Calculated properties

monoclinic CoAs₂ by PET-OMAD-S (machine-learned potential) → cell volume per atom 15.1 Å3/atom; vs measured: volume 15.42 Å³/atom (diffraction)
Ni₄In₃ (space group #139) by MACE-MPA-0 (machine-learned potential) (remark: doubtful: it relaxed to a cell whose proportions differ from the given one's by over 8%) → cell volume per atom 15.3 Å3/atom
Mg₃SSe₂ (space group #71) by BEEF-vdW → cell volume per atom 20.0 Å3/atom
AcRePO (space group P4/nmm) by r²SCAN → cell volume per atom 18.8 Å3/atom
Zr₃Sn₂ (space group #127) by r²SCAN → cell volume per atom 22.8 Å3/atom
VGe2 (space group I4/mcm) by r²SCAN → cell volume per atom 16.0 Å3/atom
Nb₂SnC (space group #12) by r²SCAN → cell volume per atom 16.1 Å3/atom
Fe₂O (space group #164) by r²SCAN → cell volume per atom 10.5 Å3/atom
Hf₆GaSb₂ (space group #189) by PBEsol → cell volume per atom 20.6 Å3/atom
InO (space group I4/mmm) by SG4 → cell volume per atom 18.2 Å3/atom
alpha-quartz SiO₂ by r²SCAN → cell volume per atom 12.7 Å3/atom; vs measured: volume 12.56 Å³/atom (diffraction)
CdAu₂Al (space group #123) by HISS+SOC → cell volume per atom 17.5 Å3/atom
Nb₆WSi (space group #200) by r²SCAN → cell volume per atom 17.2 Å3/atom
LaIn (space group #63) by SG4 → cell volume per atom 31.7 Å3/atom
In₄C₆Te₅ (space group #143) by r2SCAN+rVV10 → cell volume per atom 24.5 Å3/atom
η-Hf3N2 (space group R-3m) by r²SCAN → cell volume per atom 13.9 Å3/atom